Simulation summary

[GW (G0W0@r²SCAN)] lanthanum copper tungsten oxide (LaCuW2O8) in P-1: Z factor at the valence band edge = 0.63, quasiparticle renormalization factor Z at the CBM = 0.76
[DFT (r2SCAN)] MgCdZn2Te3S in Cm: formation energy per atom = -0.74 eV/atom
[r²SCAN+rVV10 with HSE06 band edges] PbS(110)/La2Zr2O7(110) interface: valence band offset ΔEv (positive if lower in La2Zr2O7) = 2.22 eV, conduction band offset ΔEc (positive if lower in La2Zr2O7) = -2.89 eV
[r²SCAN+rVV10 and r²SCAN] AgMg2AlSe4 in I-42m: frequency of the strongest IR mode = 356 cm^-1, integrated molar absorption coefficient of the strongest IR band = 686 km/mol, summed IR intensity ΣI_IR = 2148 km/mol, largest ωLO among the polar modes = 386 cm^-1
[DFT (LDA)] Mg4CuGa in I422, -3% biaxial strain in the (100) plane (remark: doubtful): E_strained − E_unstrained = 7.400 meV atom⁻¹
[r²SCAN+U] bismuth manganese chromium oxide (Bi2MnCrO6) in P1: pressure coefficient of the band gap dE_g/dP = 0.1 meV/GPa, theoretical dE_g/d ln V = -0.01 eV, theoretical slope of the minimum direct gap vs. ln(V/V0) = -0.38 eV, volume dependence of the magnetic moment, ∂ln m/∂ln V = 0.14, bulk modulus = 108 GPa
[DFT (r2SCAN)] lanthanum copper scandium sulfide (La2CuScS5) in Cmc2_1: compression modulus = 82 GPa
[r²SCAN+rVV10] WMoTe2Se2 in P-6m2: root-mean-square displacement of W along one axis at 0 K = 0.028 Å, root-mean-square displacement of Mo along one axis at 0 K = 0.033 Å, root-mean-square displacement of Te along one axis at 0 K = 0.034 Å, root-mean-square displacement of Se along one axis at 0 K = 0.037 Å
[DFT (r2SCAN)] strontium iridium oxide (SrIr2O6) in P-31m: mean net atomic charge of Sr from Bader analysis = 1.71 e, mean net atomic charge of Ir from Bader analysis = 2.03 e, mean net atomic charge of O from Bader analysis = -0.96 e
[DFT (r2SCAN)] CoSn4 intermetallic in P3_121: D(EF) = 0.34 per eV per atom
[DFT (r2SCAN)] palladium germanide (Pd2Ge) in I4/mmm: unscreened Drude plasma energy = 6.77 eV, unscreened plasma energy (minimum over polarisation directions) = 5.67 eV, lowest plasmon frequency = 12.73 eV, plasmonic figure of merit −ε′/ε″ at 633 nm = 0.49, αs (opaque sample) = 34 %, visible light transmittance of a 10 nm film = 36 %
[hybrid DFT (HSE06)] manganese scandium bromide (MnSc7Br12) in R-3: highest Mn on-site moment magnitude within atom-centered spheres = 0.91 μ_B, highest Sc on-site moment magnitude within atom-centered spheres = 0.21 μ_B
[rev-vdW-DF2] akermanite dicalcium magnesium disilicate: compression modulus = 92 GPa; vs observed: bulk modulus 93.5 GPa (powder, synchrotron X-ray diffraction)
[DFT (r2SCAN)] barium vanadium oxide (Ba2VO4) in I4/mmm, biaxial ε∥ = +2%, (100) plane: min. optical phonon freq. at Γ (imag. as negative) = -169.6 cm^-1
[MS-B86bl] Ir5Pt in Cmmm, (010) surface, 11.6 Å film: work function = 5.54 eV
[DFT (r2SCAN)] Cu5O4(PO4)2 in P-1: energy above the hull (EAH) = 92 meV atom⁻¹, atomization energy per atom = 4.39 eV/atom, mass density = 4.60 g/cc
[DFT (r2SCAN)] Nb3SiB in Cmcm: resistivity–mean free path product along the worst axis = 27.1 ×10⁻¹⁶ Ω m²
[DFT (r2SCAN)] Sr4AlTi3O12 in Im-3m (remark: the magnetic order is undecided): largest atomic magnetic moment = 0.10 μ_B, spontaneous magnetization = 0.05 T, unsigned degree of spin polarisation at EF = 58 %, E(lowest non-FM order) − E(FM) = 1 meV per magnetic atom
[hybrid DFT (HSE06)] Cs2GeOSeS in C2/m: theoretical minimum direct energy gap = 3.61 eV, theoretical SOC-corrected band gap = 3.60 eV
[DFT (r2SCAN)] MnFeRuAl intermetallic in F-43m: modulus of rigidity (G) = 75.6 GPa, E-modulus = 195 GPa, Poisson ratio (ν) = 0.29, mass density = 7.71 g/cc, bulk modulus = 154 GPa, A^U = 3.1
[DFT (r2SCAN)] Mg2In3 intermetallic in R-3m: compression modulus = 46 GPa
[DFT (r2SCAN)] YNiAl11 intermetallic in C2/m: C46 = -5.7 GPa
[DFT (r2SCAN)] CrSb2O2Se3 in I4/mmm: shortest Sb–O distance = 2.25 Å, shortest Cr–Se distance = 2.49 Å
[DFT (r2SCAN)] Ti5Al2CN2 in R-3m: modulus of rigidity (G) = 131 GPa, E-modulus = 312 GPa